Q: What does r²SCAN+rVV10 give for Na<sub>2</sub>AgNdI<sub>6</sub> [R3, No. 146] (remark: 4f levels left out)?
A: The calculated lowest direct bandgap is 3.43 eV, the calculated E<sub>g</sub>^SOC is 3.00 eV and the calculated minimum direct band gap with spin-orbit coupling is 3.17 eV.

Q: What does r2SCAN give for tetragonal europium titanate?
A: The ⟨V<sub>Bader</sub>⟩(Eu) is 16.2 Å³, the ⟨V<sub>Bader</sub>⟩(Ti) is 6.8 Å³ and the ⟨V<sub>Bader</sub>⟩(O) is 12.0 Å³.

Q: What does r2SCAN give for Sc<sub>6</sub>PtCu<sub>5</sub> [Cmmm, No. 65]?
A: The E<sub>form</sub> is -0.5 eV atom⁻¹.

Task: estimate the r2SCAN result for Li3GaRh2O6 [C2/m].
Answer: V<sub>zz</sub> at the Ga nucleus 2.20 ×10²¹ V/m², η of the EFG at Ga 0.21, magnitude of the Ga quadrupole coupling constant 9.09 MHz, highest zero-field quadrupole resonance frequency of the Ga nuclei 4.58 MHz, V<sub>zz</sub> at the Rh nucleus -0.26 ×10²¹ V/m² and η of the EFG at Rh 0.16

Q: What does r²SCAN+U+rVV10 give for Cl₆Cs₂FeRb [Fm3̄m]?
A: The V<sub>zz</sub> at the Cs nucleus is 0.00 ×10²¹ V/m², the V<sub>zz</sub> at the Rb nucleus is 0.03 ×10²¹ V/m², the η of the EFG at Rb is 0.00, the magnitude of the Rb quadrupole coupling constant is 0.097 MHz, the highest zero-field quadrupole resonance frequency of the Rb nuclei is 0.048 MHz and the V<sub>zz</sub> at the Fe nucleus is 0.00 ×10²¹ V/m².

Task: estimate the r²SCAN+rVV10 with HSE06 band edges result for Mg<sub>2</sub>Si(111) (Fm-3m)/GeSb<sub>2</sub>Te<sub>4</sub>(0001) (R-3m).
Answer: VBM of Mg<sub>2</sub>Si relative to GeSb<sub>2</sub>Te<sub>4</sub> 0.348 eV and CBM of Mg<sub>2</sub>Si relative to GeSb<sub>2</sub>Te<sub>4</sub> 0.658 eV

Q: What does HSE06 give for Rb<sub>4</sub>K<sub>3</sub>AgF<sub>8</sub> [R-3m, No. 166]?
A: The calculated bandgap is 5.3 eV.

Q: What does BLYP give for Hf<sub>2</sub>Zr<sub>2</sub>As [P-3m1, No. 164]?
A: The lowest Γ-point phonon frequency excluding acoustic modes (imaginary reported as negative) is 59.30 cm-1.

Q: What does r²SCAN+rVV10 give for Ba<sub>2</sub>MgUTe<sub>5</sub> [Cmc2<sub>1</sub>, No. 36]?
A: The electron occupation of the 5p subshell per barium atom is 6.0, the occupied Ba 5p band center relative to the valence band maximum is -13.32 eV, the electron occupation of the 6d subshell per uranium atom is 2.5, the electron occupation of the 5f subshell per uranium atom is 2.9, the occupied U 5f band center relative to the valence band maximum is -0.89 eV and the electron occupation of the 5s subshell per tellurium atom is 1.8.

Q: What does r2SCAN give for Sr<sub>2</sub>Pd<sub>6</sub>Sb<sub>3</sub> [P-62m, No. 189]?
A: The V<sub>zz</sub> at the Sr nucleus is 1.54 ×10²¹ V/m², the η of the EFG at Sr is 0.00, the magnitude of the Sr quadrupole coupling constant is 11.3 MHz, the highest zero-field quadrupole resonance frequency of the Sr nuclei is 1.89 MHz, the V<sub>zz</sub> at the Sb nucleus is -4.21 ×10²¹ V/m² and the η of the EFG at Sb is 0.28.

Task: estimate the r²SCAN+rVV10 result for K<sub>3</sub>Ga<sub>3</sub>As<sub>4</sub> [Pnna, No. 52].
Answer: NN Ga–As separation 2.45 angstrom, NN K–Ga separation 3.18 angstrom and NN K–As separation 3.26 angstrom

Task: estimate the HSE06 result for the (10-10) surface of ZnS [P3m1] (ending in Zn2S2 over Zn3S3, from the bulk band edges).
Answer: E<sub>vac</sub> − E<sub>VBM</sub> 7.0 eV
In experiments on ZnS (phase not stated), the surface ionisation energy is 7.5 eV (photothreshold).

Q: What does r2SCAN give for SrCa2Ga2Si2 [Immm]?
A: The shear modulus is 42.6 GPa, the E is 101 GPa, the Poisson ratio is 0.19, the D<sub>calc</sub> is 3.51 g/cm^3, the bulk modulus under hydrostatic loading is 53.2 GPa and the universal elastic anisotropy (A<sub>U</sub>) is 0.14.

Task: estimate the HSE06 + SOC result for conduction electrons in InGeSe<sub>3</sub> [P-31m, No. 162].
Answer: S (300 K, doping 1e+18 cm⁻³) -247 uV/K, S (300 K, doping 1e+19 cm⁻³) -89 uV/K and S (300 K, doping 1e+20 cm⁻³) -23 uV/K

Task: estimate the r²SCAN+rVV10 result for monocarbonate AFm (Ca<sub>4</sub>Al<sub>2</sub>(CO<sub>3</sub>)(OH)<sub>12</sub>·5H<sub>2</sub>O).
Answer: elastic constant C<sub>11</sub> 97.1 GPa, elastic constant C<sub>12</sub> 30.0 GPa, elastic constant C<sub>13</sub> 32.7 GPa, elastic constant C<sub>22</sub> 71.0 GPa, elastic constant C<sub>23</sub> 33.9 GPa and elastic constant C<sub>33</sub> 76.7 GPa

Task: estimate the r²SCAN + SOC result for Cs2KReO4 [I-4].
Answer: spin-splitting energy ΔE (VB) 9 meV, magnitude of the conduction-band spin splitting 12 meV and spin-splitting parameter α of the conduction band 0.21 eV Å

Q: What does r²SCAN+U and HSE06 give for perovskite rubidium manganese fluoride?
A: The clamped-ion dielectric permittivity ε(∞) is 2.26, the ionic part of the relative permittivity is 5.61, the refr. index is 1.50, the birefringence magnitude is 0.000, the sub-bandgap reflectance is 0.041 and the electronic polarisability is 5.40 Å³ per formula unit.
When it is measured, the electronic permittivity is 2.09 (single crystal, infrared reflectivity at room temperature) and the refractive index is 1.483 (powder, at 589 nm, grain immersion).

Task: estimate the r2SCAN result for RbWSbO<sub>6</sub> [Ima2, No. 46].
Answer: V<sub>zz</sub> at the Sb nucleus -6.09 ×10²¹ V/m², η of the EFG at Sb 0.31, magnitude of the Sb quadrupole coupling constant 80.0 MHz and highest zero-field quadrupole resonance frequency of the Sb nuclei 23.6 MHz

Task: estimate the PET-OMAD-S (machine-learned potential) result for Ti<sub>3</sub>Cu<sub>4</sub>SiGe [P-6, No. 174].
Answer: E<sub>form</sub> -0.4 eV atom⁻¹

Q: What does HSE06 give for Rb<sub>2</sub>SnI<sub>2</sub>Br<sub>4</sub> [I4/mmm, No. 139]?
A: The calculated bandgap is 1.5 eV.

Task: estimate the r²SCAN+rVV10 with HSE06 band edges result for the H interstitial (H<sub>i</sub>) in tetradymite Bi<sub>2</sub>Te<sub>2</sub>S (in the growth that favours it most).
Answer: formation energy in the +1 charge state with the Fermi level at the valence band maximum 0.98 eV, formation energy in the 0 charge state with the Fermi level at the valence band maximum 1.76 eV and formation energy in the -1 charge state with the Fermi level at the valence band maximum 2.80 eV

Q: What does r2SCAN give for the (011) face of LiTbO<sub>2</sub> [Pnma, No. 62] (O-terminated, with Li beneath)?
A: The out-of-plane displacement of outer oxygen atoms (positive away from the slab centre) is -0.16 angstrom.

Q: What does r2SCAN give for y-yttrium disilicate?
A: The shear modulus is 63 GPa and the E is 160 GPa.
Measurements on Y2Si2O7 (C2/m) find a shear modulus of 65 GPa and a Young's modulus of 170 GPa.

Task: estimate the r²SCAN+rVV10 result for TiO<sub>2</sub>(101) (I4<sub>1</sub>/amd) with a Mo<sub>2</sub>C(010) (Pbcn) overlayer.
Answer: minimum interfacial distance 1.99 angstrom and interface dipole Δ -0.939 eV